{"formula": "N2 Sn1 Ti4 Zn1", "sg": "P-6m2", "xc": "DFT (r2SCAN)", "unscreened plasma energy of free electrons [eV]": 3.26, "least unscreened plasma energy over polarisations [eV]": 1.91, "lowest plasmon [eV]": 15.04, "plasmonic quality −ε1/ε2 at 633 nm": 0.01, "sunlight absorbed by an opaque piece [%]": 42, "daylight through a 10 nm film [%]": 25}
{"formula": "As4 Ni1 Pd3 Ti1 Zr2", "sg": "Pm", "xc": "DFT (r2SCAN)", "states at the Fermi level per eV per atom of its element (Zr 4d)": 0.21, "states at the Fermi level per eV per atom of its element (Ti 3d)": 0.37, "states at the Fermi level per eV per atom of its element (Ni 3d)": 0.15, "states at the Fermi level per eV per atom of its element (Pd 4d)": 0.080, "states at the Fermi level per eV per atom of its element (As 4s)": 0.004, "states at the Fermi level per eV per atom of its element (As 4p)": 0.072}
{"formula": "Ga1 Pd2", "sg": "Pnma", "observed": "formation enthalpy = -193.2 kJ/mol (powder, direct synthesis calorimetry)", "xc": "DFT (r2SCAN)", "formation energy [eV/atom]": -0.65}
{"formula": "Au4 Mn1", "sg": "I4/m", "observed": "ordered moment = 4.15 μB (for Mn)", "xc": "DFT (r2SCAN)", "site moments (Mn) [μB]": 4.29}
{"formula": "Ru6 V5 Zn1", "sg": "Immm", "xc": "DFT (r2SCAN)", "resistivity times mean free path along worst axis [×10⁻¹⁶ Ω m²]": 14.7, "spin polarisation of current [%]": 27}
{"formula": "Br8 La1 Pb2 Tl1", "sg": "P2/m", "xc": "r2SCAN+rVV10", "electron effective mass [m_e]": 0.90}
{"formula": "Cu4 V1 Zn5", "sg": "P4/mmm", "xc": "DFT (r2SCAN)", "formation energy [eV/atom]": -0.11}
{"formula": "Hg1 Mg2 Se4 Zn1", "sg": "I-42m", "case": "Li_Mg center, under the most favorable growth conditions for the defect", "xc": "r2SCAN+rVV10 with HSE06 band edges", "formation energy with Fermi level at valence band top (charge +1) [eV]": 0.79, "formation energy with Fermi level at valence band top (charge 0) [eV]": 0.97, "formation energy with Fermi level at valence band top (charge -1) [eV]": 1.42}
{"formula": "ordered Hf0.8Ti0.2C", "sg": "I4/m", "xc": "DFT (r2SCAN)", "resistivity times mean free path along worst axis [×10⁻¹⁶ Ω m²]": 28.8}
{"formula": "Co4 Fe1 Ga2 V1", "sg": "R-3m", "xc": "DFT (r2SCAN)", "elastic constant (C11) [GPa]": 363, "elastic constant (C12) [GPa]": 123, "elastic constant (C13) [GPa]": 97.2, "elastic constant (C33) [GPa]": 402, "elastic constant (C44) [GPa]": 85.6, "elastic constant (C14) [GPa]": -40.7}
{"formula": "Al3 Mg3 Pd1 Sn2", "sg": "P-62m", "xc": "DFT (r2SCAN)", "interband ε2 (0.5 eV)": 16, "interband ε2 (0.75 eV)": 13, "interband ε2 (1 eV)": 15, "interband ε2 (1.25 eV)": 35, "interband ε2 (1.5 eV)": 33, "interband ε2 (2 eV)": 35}
{"formula": "Pb7 S6 Te1", "sg": "R-3m", "xc": "BLYP", "calculated widest gap near the Fermi level [eV]": 0.758, "calculated gap between filled and empty levels [eV]": 0.758}
{"formula": "Na8P8O24·6H2O", "sg": "P-1", "xc": "DFT (r2SCAN)", "elastic constant (C24) [GPa]": 0.6, "elastic constant (C25) [GPa]": -0.3, "elastic constant (C26) [GPa]": -7.3, "elastic constant (C34) [GPa]": -1.3, "elastic constant (C35) [GPa]": -3.3, "elastic constant (C36) [GPa]": 1.5}
{"formula": "Ca2RuCoSn4", "sg": "Amm2", "case": "+1.5% biaxial strain in the (001) plane", "xc": "HISS+SOC", "calculated band gap [eV]": 0.00}
{"formula": "Hf1 Ni9 V2", "sg": "P4/mmm", "xc": "DFT (r2SCAN)", "formation energy [eV/atom]": -0.24}
{"formula": "Cu1 Sc2 Si3", "sg": "Fmmm", "xc": "DFT (r2SCAN)", "states at the Fermi level per eV per atom of its element (Sc 3d)": 0.60, "states at the Fermi level per eV per atom of its element (Cu 3d)": 0.064, "states at the Fermi level per eV per atom of its element (Si 3p)": 0.093}